First-principles data

Crystal, Space group, System, lab value, Method, Result
WTcIr2, Pmm2, compare: structure, -, PBEsol, volume in PBEsol 14.30 Å³ per atom; formation energy in PBEsol -0.345 eV per atom
Ti5Ga3, I4/mcm, compare: elements, Ti5Ga3 (P63/mcm): volume = 16.55 Å³/atom (diffraction), PBEsol, volume in PBEsol 15.74 Å³ per atom; formation energy in PBEsol -0.459 eV per atom; largest moment on an atom in PBEsol 0.34 μB
Tl2Cu2SnS4, Ibam, compare: mixture, "volume = 22.58 Å³/atom (175 K, diffraction)", PBEsol, volume in PBEsol 21.92 Å³ per atom; formation energy in PBEsol -0.314 eV per atom
Li2CuRe3O12, P-1, compare: mixture, -, PBEsol, volume in PBEsol 33.74 Å³ per atom; formation energy in PBEsol -1.688 eV per atom